compound	space group	case	method	remark	result	experimental value
silver metaborate (AgBO$_2$)	I$\bar{4}$2d	-	GGA-PBEsol	-	calculated largest gap near E$_F$ 1.206 eV; calculated energy separation between the highest filled and lowest empty states 1.206 eV	-
Ca$_2$CuO$_2$Br	R$\bar{3}$m	-	r²SCAN	-	Ca-site V$_{zz}$ 5.07 ×10²¹ V/m²; EFG asymmetry (Ca) 0.00; Ca quadrupolar coupling magnitude 5.00 MHz; frequency of the uppermost Ca NQR line 1.07 MHz; Cu-site V$_{zz}$ -9.87 ×10²¹ V/m²; EFG asymmetry (Cu) 0.00	-
MgNi$_2$P	Cmcm	-	r²SCAN	-	Fermi-level density of states 0.49 per eV per atom	-
silicon ditelluride (SiTe$_2$)	I4/mcm	at p = 3 GPa	DFT-LDA	-	electronic density of states near the Fermi level (within about 0.2 eV) 0.479 states/eV per atom	-
La6CoRh2Pd	R3	-	r²SCAN	-	imaginary dielectric function ε$_2$ (interband only) at 0.5 eV 57; imaginary dielectric function ε$_2$ (interband only) at 0.75 eV 38; imaginary dielectric function ε$_2$ (interband only) at 1 eV 36; imaginary dielectric function ε$_2$ (interband only) at 1.25 eV 29; imaginary dielectric function ε$_2$ (interband only) at 1.5 eV 25; imaginary dielectric function ε$_2$ (interband only) at 2 eV 18	-
K$_3$Ag$_2$PuBr$_9$	C2/m	-	r2SCAN+U	-	E$_F$-referenced center of mass of the occupied Pu 5f partial DOS -1.77 eV; per-atom electron population of the occupied Br(4p) states 5.5; E$_F$-referenced center of mass of the occupied Br 4p partial DOS -2.25 eV	-
formic acid (CH$_2$O$_2$)	-	-	r2SCAN+rVV10	-	DOS effective mass m$_d$* of the conduction band 3.0 m0; effective conduction band density of states (300 K) 1.3e+20 cm⁻³; energy separation to the next conduction band 0.00 eV; hole effective mass 6.8 m0; m$_h$* (DOS) 13 m0; effective density of states in the valence band at 300 K 1.1e+21 cm⁻³	-
wurtzite boron arsenide	-	(11$\bar{2}$0) surface, top layer BAs, then BAs	r²SCAN	-	γ$_{surf}$ 1.3 J/m2	-
C$_{13}$H$_9$F$_2$NO	P$\bar{1}$	-	r2SCAN+rVV10	-	per-atom electron population of the occupied C(2p) states 2.7; mean energy of the filled carbon 2p states measured from the valence band edge -5.06 eV; per-atom electron population of the occupied H(1s) states 0.7; mean energy of the filled hydrogen 1s states measured from the valence band edge -6.21 eV; per-atom electron population of the occupied O(2p) states 4.7; mean energy of the filled oxygen 2p states measured from the valence band edge -3.18 eV	-
rock-salt indium arsenide	Fm$\bar{3}$m	-	vdW-DF-cx	-	Poisson's ratio (Hill) 0.319; longitudinal acoustic velocity (polycrystalline average) 3.932 km s⁻¹; transverse elastic wave velocity in the polycrystal 2.028 km s⁻¹; elastic-constant Debye temperature T$_D$ 236.9 K	InAs (F-43m): Poisson's ratio = 0.282 (isotropic average of measured elastic constants), longitudinal speed of sound = 4.2 km/s, transverse speed of sound = 2.35 km/s, Debye temperature = 249 K (bulk value)
Y$_2$NiGe	Amm2	-	HSE	-	V/N 22 Å^3/atom	-
YZr$_2$Zn$_9$	R$\bar{3}$m	-	r²SCAN	-	E$_{form}$ -0.4 eV atom⁻¹	-
F-43m CdSe(110) on P-4m2 InGaAs2(112) [zincblende (110)], fit 2	-	-	r2SCAN+rVV10 with HSE06 band edges	not checked against measurements	E$_v$(CdSe) - E$_v$(InGaAs$_2$) -0.97 eV; E$_c$(CdSe) - E$_c$(InGaAs$_2$) -0.14 eV	-
Tl$_2$MgSiS$_4$	I$\bar{4}$2m	-	r2SCAN shifted to the HSE06 gap	-	calculated offset of the absorption onset above the band gap 0.80 eV; optical absorption edge at 10 μm⁻¹ (direct transitions only) 2.63 eV; direct optical absorption coefficient α at λ = 589 nm 0.46 per μm; photovoltaic efficiency limit of a 0.5 μm film from direct optical transitions 11.9 %	-
AgMnO$_2$	P2/c	-	PBEsol+DMFT	-	max. long-lived d moment (PM state) 3.179 μ_B; maximum instantaneous local moment of a d shell 3.369 μ_B	-
TiVO$_3$	R$\bar{3}$	(0001) surface, top layer V, then 3 O, from the bulk band edges	HSE	-	surface electron affinity (EA) 2.0 eV	-
LaY$_3$O$_6$	C2	point defect $\mathrm{Mg_{La}}$, Wyckoff position 2a (0, 0, 0)	DD-RSH-CAM	further charges may be stable	(1+/1-) transition level above the valence band 2.10 eV; (1+/1-) transition level below the conduction band 4.45 eV	-
β-PbF$_2$ (111) on top of cubic SrF$_2$ (111)	-	-	r2SCAN+rVV10	-	work of separation 0.913 J/m2; minimum interfacial distance 2.50 Å; dipole-induced potential shift at the interface 0.718 eV	-
Sb$_4$S$_3$Se$_3$	-	two-dimensional crystal	GGA-PBEsol	-	calculated direct band gap 1.057 eV	-
Rb$_2$Li$_2$SiO$_4$	C2/m	-	r²SCAN	-	hole effective mass m$_h$* harmonically averaged over directions 2.043 m0	-
TlNdMo2O8	P4/nnc	-	r²SCAN	-	ratio of bulk modulus to shear modulus 1.82; longitudinal sound velocity 3.95 km s⁻¹; shear wave velocity 2.22 km s⁻¹; average acoustic velocity 2.48 km s⁻¹; characteristic Debye temperature Θ 294 K; κ$_{min}$ 0.74 W/(m K)	-
FrFeF$_6$	R$\bar{3}$	-	HISS	-	second-order elastic constant C$_{44}$ 2.94 GPa; maximum site-projected spin moment 2.671 μ_B; Poisson's ratio (Hill) 0.197; longitudinal acoustic velocity (polycrystalline average) 1.703 km s⁻¹; transverse elastic wave velocity in the polycrystal 1.046 km s⁻¹; elastic-constant Debye temperature T$_D$ 129.1 K	-
Ca$_4$Ir$_2$PdPtZn$_2$	Cm	-	GGA-PBEsol	-	E$_{form}$ -0.6 eV atom⁻¹	-
amorphous Hf80La20 oxide	-	-	r2SCAN+rVV10	a learned potential made the glass; this method failed its lab check; its conductivities tend to be low	100 K thermal conductivity by the Allen-Feldman (AF) method 0.410 W/(m K); 150 K thermal conductivity by the Allen-Feldman (AF) method 0.556 W/(m K); 200 K thermal conductivity by the Allen-Feldman (AF) method 0.664 W/(m K); 250 K thermal conductivity by the Allen-Feldman (AF) method 0.741 W/(m K); 400 K thermal conductivity by the Allen-Feldman (AF) method 0.863 W/(m K); 500 K thermal conductivity by the Allen-Feldman (AF) method 0.900 W/(m K)	-
cubic HfC (100)/triclinic Fe$_3$Al$_2$Si$_3$ (001) stack	-	-	r2SCAN+rVV10 with HSE06 band edges	this method failed a lab check: a barrier's change between two metals on one substrate	electron injection barrier 0.86 eV; hole injection barrier 0.14 eV	-
Ga$_2$SnTe	I$\bar{4}$2d	p-type carriers	r2SCAN+SOC	The undoped crystal's own electrons and holes change the coefficient by 10 μV/K or more up to 10¹⁹ per cm³ at 600 K and up to 10¹⁹ at 900 K, and the second set's often at heavier doping and lower temperature too. Those values, of which some even have their sign reversed, hang on the gap, and on giving electrons and holes the same relaxation time. r2SCAN usually makes a gap too narrow. HSE06 gives these bands a gap of 0.56 eV	Seebeck coefficient at 600 K and a carrier concentration of 1e+18 cm⁻³ 55 μV K⁻¹; Seebeck coefficient at 600 K and a carrier concentration of 1e+19 cm⁻³ 308 μV K⁻¹; Seebeck coefficient at 600 K and a carrier concentration of 1e+20 cm⁻³ 154 μV K⁻¹; Seebeck coefficient at 600 K and a carrier concentration of 1e+21 cm⁻³ 66 μV K⁻¹	-
K$_2$SiN$_2$	I$\bar{4}$2d	-	r²SCAN	-	E$_{form}$ -0.5 eV atom⁻¹	-
MoSTe/GaSe heterobilayer	-	-	r2SCAN+rVV10 with HSE06 band edges	this method failed a lab check: barrier for holes	E$_v$(GaSe) - E$_v$(MoSTe) -1.540 eV	-
Ba$_3$YMo$_2$O$_9$	C2/m	-	r2SCAN+U	-	energy above the convex hull 40 meV atom⁻¹; D$_{calc}$ 6.21 g/cm^3	-
In$_2$Al$_2$N$_3$Sb	Pm	(100) in-plane biaxial strain of +1.5%	GGA-PBEsol	-	calculated energy gap 0.0 eV	-
Zr$_6$In$_2$ON	I4/mmm	-	r²SCAN	-	plasma energy 2.57 eV; r.m.s. Fermi speed 2.36 ×10⁵ m/s; ρ$_0$ × λ 19.9 ×10⁻¹⁶ Ω m²; lowest free-carrier plasma energy 2.56 eV; largest principal value of ω$_p$ 2.58 eV; figure of merit ρλ along the optimal transport axis 19.0 ×10⁻¹⁶ Ω m²	-
antimonene on WSTe	-	-	HSE06 with r2SCAN's spin-orbit shift	-	calculated energy gap of WSTe 1.65 eV; calculated energy gap of antimonene 1.47 eV	-